formula  symmetry  system  measured  functional  GGA-PBEsol atomic volume [Å³ per atom]  E_f (PBEsol) [eV per atom]
TaGe2  P6222  compare: mixture  volume = 15.79 Å³/atom (diffraction)  DFT (PBEsol)  15.81  -0.322
filled Re3B-type V3PN  -  compare: mixture  -  DFT (PBEsol)  10.79  -1.088